First-principles data

HSE06 gives ε-silver vanadium oxide (remark: without LO-TO splitting) a highest phonon wavenumber at q = 0 (without LO–TO splitting) of 1066 cm-1.
r2SCAN gives La4Si3 [I-43d] a closest La–Si contact distance of 3.07 Å.
r²SCAN+rVV10 with HSE06 band edges gives Sn_{In} in cubic AlIn7P8 [#216] (4a site, fractional coordinates 0, 0, 0, growth limit where the defect forms most readily) a formation energy with the Fermi level at midgap of -0.06 eV.
r2SCAN gives monoclinic Cu2ThGe2 [#12] a K0 of 122 GPa.
r²SCAN+rVV10 predicts that monoclinic La4SbAsTe2 [#10] has an optical reflectivity R at 450 nm of 30 %, an optical reflectivity R at 550 nm of 29 %, an optical reflectivity R at 633 nm of 26 % and an optical reflectivity R at 650 nm of 25 %.
r²SCAN+rVV10 predicts that cubic Na3Bi (trisodium bismuthide) [#225] has an electron DOS effective mass of 0.033 m_e, a CB effective density of states at 300 K of 1.5e+17 per cm³, an energy difference between the first and second conduction bands of 3.86 eV, an effective hole mass of 0.71 m_e, a hole DOS mass mdh of 3.7 m_e and an effective density of states in the valence band at 300 K of 1.8e+20 per cm³.
r²SCAN+rVV10 gives Sc5Sn3 [P63/mcm] a volume of 23.2 A^3/atom. As measured, Sc5Sn3 (P63/mcm) has a volume of 22.85 Å³/atom (diffraction).
r²SCAN+rVV10 gives tetragonal LiClO2 (lithium chlorite) [#138] (remark: elastically unstable) a C11 of 36.3 GPa, a C12 of 24.3 GPa, a C13 of 20.2 GPa, a C33 of 24.2 GPa, a C44 of -1.3 GPa and a C66 of 29.3 GPa.
r2SCAN predicts that hexagonal Al3Sc5Ca [#193] has a magnetic transition temperature (MFA) of 132 K, a Curie–Weiss temperature of 132 K and a bandwidth of spin-wave excitations of 181 meV.
r²SCAN+rVV10 predicts that monoclinic NpSe2Cl2 [#12] has a C44 of 6.5 GPa, a C55 of 7.9 GPa, a C66 of 16.3 GPa, a C15 of -0.3 GPa, a C25 of 1.6 GPa and a C35 of 0.9 GPa.
CCSD(T) embedded in RPA+ predicts that Ta_{i} migration in 4H-carborundum (charge state 0, unpaired electrons: 1) (remark: The program warned of lost_moment; The region's orbitals weren't clearly set apart from the rest in both structures, so the two regions may not be alike; this method missed its lab check) has an Em in the (0 0 1) plane of 1.80 eV.
HSE06 gives CdTe [P63/m] a theoretical Eg (direct) of 1.72 eV, a bandgap calculated with spin–orbit coupling (SOC) of 1.49 eV and a theoretical lowest direct bandgap including spin-orbit interaction of 1.49 eV. Experimentally, CdTe (F-43m) has a band gap of 1.5 eV (bulk).
r2SCAN predicts that hexagonal HfPd2Sb [#194] has a density of states at the Fermi energy of 0.55 per eV per atom.
r²SCAN+U shifted to the HSE06 gap gives rhombohedral PaFeCo2O6 [#146] an index of refraction at 589 nm for light polarized perpendicular to the c-axis of 2.33 and a real part of the refractive index for E ∥ c at 589 nm of 2.30.
r2SCAN gives tetragonal Ti2ZrScP2 [#107] a resistivity–mean free path product along the worst axis of 32.8 ×10⁻¹⁶ Ω m².
r²SCAN+rVV10 gives Cs5U2S4ICl8 [Immm] an energy above the ground-state hull of 0.0 meV/atom, an E_coh per atom of 4.03 eV atom⁻¹ and a ρ of 4.15 g/cm3.
r2SCAN predicts that a cubic Au5Ca(111) slab [#216] (terminated by Au over Au and Ca and, on the other side, terminated by 3 Au over Ca) has an average surface formation energy of 0.85 J m-2 and an isotropic part of the mean tensile surface stress of 1.6 N/m.
r²SCAN+rVV10 gives YCo2NiGa4 [R-3m] a N(E) within ~0.2 eV of EF of 0.517 states/eV per atom.
r²SCAN+U predicts that RbSrUO4 [I4mm] has a theoretical bandgap of 2.37 eV.
HSE06 gives inverse trirutile Cr2TeO6 a volume of 10.3 A^3/atom. In the lab, it shows a volume of 10.35 Å³/atom (diffraction).
r²SCAN+rVV10 gives amorphous Ge38S62 (remark: a learned potential made the glass; this method failed its lab check; its conductivities tend to be low) an Allen–Feldman κ at 600 K of 0.238 W/m·K.
HSE06 predicts that neutral Va_{Mo} (next to 6 Se) in rhombohedral Mo2Se3Te [#160] (supercell of 24 atoms) (remark: doubtful: the moment doesn't fit the electron count, so bands are partly filled on this k-mesh) has a theoretical HOMO-LUMO gap of 0.000 eV, a total spin moment per cell of 1.5 μB and a largest single-site spin moment (m_max) of 0.319 μB.
r2SCAN predicts that orthorhombic ZnNi12B5 [#71] has a theoretical bandgap of 0.00 eV.
HSE06 gives tetragonal Bi2Sr3BaO [#107] a theoretical bandgap of 1.29 eV.